Calculated properties

Tb6Ni2Ga (Immm) | DFT-r2SCAN | 450 nm reflectance: 51 % | 550 nm reflectance: 54 % | 633 nm reflectance: 58 % | 650 nm reflectance: 58 %
Sc4O4S3 (Amm2, no. 38) | DFT-r2SCAN | electronic part of the relative permittivity (εel): 6.92 | ionic dielectric constant: 21.4 | refr. index: 2.63 | birefringence δ: 0.716 | sub-bandgap reflectance: 0.202 | electronic polarizability volume: 24.7 Å³ per formula unit
ScB4 (P4/mbm) | DFT-r2SCAN | volume-normalised absorption cross-section of a small spherical particle in water over 400–700 nm: 18 μm²/μm³ | volume-normalised absorption cross-section of a small spherical particle in water over 700–1350 nm: 9.5 μm²/μm³
AlNbO4(110) covered by ZnTe(110) | r2SCAN+rVV10 with HSE06 band edges | VBO (ZnTe relative to AlNbO4): 3.27 eV | CBO (ZnTe relative to AlNbO4): 0.188 eV
InAl3AsBi3 (Amm2), on the lattice of InAl3AsSb3 | DFT-r2SCAN | lowest zone-centre optic mode frequency (negative when imaginary): 29.98 1/cm
melt-quenched amorphous germanium-tellurium-selenium-sulfur (27 at.% Ge, 36 at.% Te, 27 at.% Se and 10 at.% S) | r2SCAN+rVV10 (remark: a learned potential made the glass) | mass per unit volume: 4.64 g cm⁻³
Pd2AuAl3 (P4/mmm, no. 123) | DFT-HSE06 (remark: without LO-TO splitting) | highest Γ-point phonon frequency: 315 1/cm
KH (R3m) | DFT-r2SCAN | mean atomic volume: 22 Å3/atom [experiment: KH (Fm-3m): volume = 23.15 Å³/atom (diffraction)]
InHfIrO6 (P42nm, no. 102) | DFT-r2SCAN | antiferromagnetic-to-paramagnetic transition temperature: 52 K | T_MFA: 82 K | asymptotic Curie temperature: -98 K | magnon bandwidth: 24 meV | max. magnon speed: 10 km s⁻¹ | slowest spin-wave velocity vsw: 5.5 km s⁻¹
Rb2PtS2 (Immm, no. 71) | r2SCAN+rVV10 | band gap pressure coefficient: 14.5 meV/GPa | calculated band gap volume deformation potential: -0.56 eV | calculated V(∂Eg^dir/∂V): -1.23 eV | bulk modulus of elasticity: 38.9 GPa
orthorhombic Ag2SO4 (Fddd) | DFT-r2SCAN | principal component of the electric field gradient at the silver site: -7.09 ×10²¹ V/m² | silver electric field gradient (EFG) asymmetry parameter: 0.08 | principal component of the electric field gradient at the sulfur site: -0.093 ×10²¹ V/m² | sulfur electric field gradient (EFG) asymmetry parameter: 0.91 | magnitude of the S quadrupole coupling constant: 0.156 MHz | highest ν_NQR(S): 0.088 MHz
CsNa4Br5 (C2/m) | r2SCAN+rVV10 | distance to the convex hull: 54 meV/atom | cohesive energy: 3.07 eV per atom | theoretical density: 3.43 g cm⁻³